compound  space group  case  measured  method  remark  result
MgH10As4O16  P-1, No. 2  -  -  r²SCAN+rVV10  -  EFG Vzz (Mg) -0.80 ×10²¹ V/m²; asymmetry parameter η of the Mg EFG tensor 0.47; magnitude of e²qQ/h at the Mg site 3.86 MHz; highest nuclear quadrupole resonance frequency of magnesium 1.11 MHz
AlGaCu2OSe3  P1, No. 1  -  -  r²SCANh  -  average volume per atom 19 Å³/atom
PtYCa  Pnma, No. 62  -  -  r2SCAN  -  daylight transmittance of a 10 nm film 42 %; energy width ΔE of the hyperbolic window 0.00 eV; absorptive part ε2 of the interband dielectric function averaged from 800 to 2500 nm 28
AlNi12P3  P4/mmm, No. 123  -  -  LDA  doubtful: it includes the strain energy of another functional's geometry  enthalpy of formation -0.4 eV/atom
Ti2Sr2O5  C2/m, No. 12  -  -  r²SCAN+U  -  strontium 4d density of states at the Fermi energy per eV per strontium atom 0.061; titanium 3d density of states at the Fermi energy per eV per titanium atom 0.31; oxygen 2p density of states at the Fermi energy per eV per oxygen atom 0.024
Li2Ca9Ni2Pd5N4  Pmm2  double counting: fixed, bands: pbesol, kelvin: 600  -  PBEsol+DMFT at 600 K with a fixed double counting  -  share of the density of states projected onto magnetic ions at the poorer gap edge in dynamical mean-field theory (0 if there is no gap or a wide band sets it) 0.00 %
HoNaCl4  P2/c, No. 13  -  -  r²SCAN+rVV10  -  nearest-neighbour bond length d(Ho–Cl) 2.53 Å; nearest-neighbour bond length d(Na–Cl) 2.72 Å
ordered Zr0.75Ti0.25O2  I-42m, No. 121  interstitial F atom (F(i))  -  the study of a defect (r²SCAN, against HSE06's band edges)  -  defect formation energy for a midgap Fermi level, minimized over the allowed atomic chemical potentials 1.53 eV; interstitial E_f at EF = Eg/2 (elemental chemical potential) -1.27 eV
Zn2Pt9Hf  P4/mmm, No. 123  -  -  r2SCAN  -  DOS at EF 0.70 per eV per atom
cubic InP  F-43m, No. 216  substitutional Ta impurity at the In site (Ta(In))  -  DD-RSH-CAM  -  300 K emission peak width (FWHM) for capture of a CBM electron by the +2 charge state 0.22 eV
ilmenite-type TiZnO3  R-3, No. 148  substitutional Bi impurity at the Zn site (Bi(Zn)), 1 in 8  -  r²SCAN+rVV10  -  net magnetic moment of the simulation cell (spin only) 1 μ_B; maximum local spin moment 0.208 μ_B
Ti2MgO5  Pmmn, No. 59  -  Ti2MgO5 (Cmcm): formation enthalpy -2509 kJ/mol (298 K, NIST-JANAF thermochemical tables)  BEEF-vdW  -  enthalpy of formation -2.9 eV/atom
Al2O3–CaO–SiO2 glass (23.5 mol% Al2O3, 42 mol% CaO, 34.6 mol% SiO2)  -  -  -  r²SCAN+rVV10  a learned potential made the glass  mass per unit volume 2.825 g/cm3; Young's modulus 83.619 GPa; mean cation coordination number 4.814; bond length (mean) 2.007 Å; formation energy -3.231 eV/atom
TiPaBr6  C2/m, No. 12  -  -  HSE06  -  calculated smallest valence-to-conduction band separation at the same k-point 2.36 eV
C5H16CrN2O4  P-1, No. 2  -  -  r²SCAN+rVV10  -  N 2p orbital occupancy per atom 4.1; occupied N 2p band centre relative to the VBM -6.54 eV; H 1s orbital occupancy per atom 0.7; occupied H 1s band centre relative to the VBM -5.50 eV; Cr 3d orbital occupancy per atom 3.9; occupied Cr 3d band centre relative to the VBM -3.07 eV
Ga2PtRu  Fm-3m, No. 225  -  -  vdW-DF-C09  doubtful  mean carrier speed at the Fermi energy 4.283 10⁵ m/s